DFT results

C₂H₄N₂O₂ (P2₁/c, #14) by HSE → theoretical E_gap 3.2 eV
Mg2CrTiN4 (P2/m) by r²SCAN → Cr–N nearest-neighbor distance 2.04 angstrom, Ti–N nearest-neighbor distance 2.05 angstrom, Mg–N nearest-neighbor distance 2.17 angstrom
SrAlGeF (P4/nmm, #129) by r²SCAN → bulk modulus B 58 GPa
HfNbMn (Imma, #74) by r²SCAN → stiffness matrix element C11 220 GPa, stiffness matrix element C12 83.9 GPa, stiffness matrix element C13 70.5 GPa, stiffness matrix element C22 232 GPa, stiffness matrix element C23 83.4 GPa, stiffness matrix element C33 182 GPa
KCm2NbO6 (C2/m) by r²SCAN → modulus of the niobium nuclear quadrupole coupling e²Qq/h 68.4 MHz, position of the highest-frequency peak in the niobium NQR spectrum 11.4 MHz
VNi₂Si₂ (I4/mmm, #139) by HSEsol → volume per atom 12 Å³/atom
SrRu₂Al₁₀ (Cmcm, #63) by r²SCAN → volume per atom 17 Å³/atom
Rb2AgVS4 (Fddd) by B3LYP → volume per atom 31 Å³/atom; vs expt.: volume 28.16 Å³/atom (diffraction)
SrCu₂GeS₄ (P3₂21, #154) by r²SCAN → root-mean-square displacement of Sr along one axis at 298 K 0.109 angstrom, root-mean-square displacement of Cu along one axis at 298 K 0.121 angstrom, root-mean-square displacement of Ge along one axis at 298 K 0.084 angstrom, root-mean-square displacement of S along one axis at 298 K 0.097 angstrom
Ga₃P₂Sb (I4̄m2, #119), external pressure of 6 GPa by GLLB-SC → theoretical minimum direct energy gap 1.064 eV; vs expt.: Ga3P2Sb (alloy, F-43m): band gap 1.7 eV (film, spectroscopic ellipsometry)
Ba₂PtBi₂ (C2/m, #12) by r2SCAN+rVV10 → stiffness matrix element C46 -1.2 GPa
Sc3Mg3PtSi2 (P-62m) by r²SCAN → real part of the dielectric function at 633 nm 1.4, imaginary permittivity ε″ at 633 nm 15